EAM (force field) run on alpha-Zr finished: mean atomic volume = 23.2 Å3/atom [experimental value: volume = 23.28 Å³/atom (diffraction)]
PW91 run on N3 Ti1 Zr2 (P-3m1, trigonal), Mo replacing Ti, 1 of 4 replaced finished: DOS near E_F (about ±0.4 eV) = 0.351 states/eV per atom
r2SCAN run on GaSe:Cd,O ([Cd] = 10^16.6 cm⁻³, [O] = 10^16 cm⁻³) grown at 575 °C with anion share 1 (remark: an upper limit) finished: base-10 logarithm of the compensating charge per cubic centimeter = 12
r2SCAN run on KAcS2 (R-3m) finished: mean atomic volume = 31.3 Å3/atom
r2SCAN run on Co3 Ti1 (I4/mmm, tetragonal) finished: largest local moment = 1.61 μ_B, magnetisation μ_0M = 0.91 T, magnitude of the spin polarization at the Fermi level = 65 %
LDA run on ordered Sc0.5In0.5N (P4/mmm, tetragonal) (remark: doubtful) finished: reciprocal of the direction-averaged inverse hole effective mass = 0.518 m₀
optB86b-vdW run on Cl4 K1 Tl1 (I41/a, tetragonal) finished: density = 3.54 g/cm3, energy above the convex hull of competing phases = -3 meV per atom
LDA run on As1 Na3 S3 (R3c, rhombohedral) finished: reciprocal of the direction-averaged inverse hole effective mass = 1.316 m₀
r2SCAN run on B2 Ir2 Sm1 (Fddd, orthorhombic) (remark: 4f levels left out) finished: calculated bandgap = 0.00 eV
Slack's formula on r2SCAN's elastic constants run on As3 Li1 Si6 (Cc, monoclinic) finished: κ_lat at room temperature from Slack's equation = 6.6 W/m-K
r2SCAN+U run on Li1 Ni1 O6 Sr2 (R-3m, rhombohedral) finished: formation energy from the elements = -1.72 eV atom⁻¹
r2SCAN+rVV10 run on La1 Mn1 N1 S1 (P4/nmm, tetragonal) finished: density = 5.10 g/cm3, energy above the convex hull of competing phases = 465 meV per atom, cohesive energy per atom = 5.07 eV atom⁻¹, total density of states (TDOS) at E_F = 0.71 per eV per atom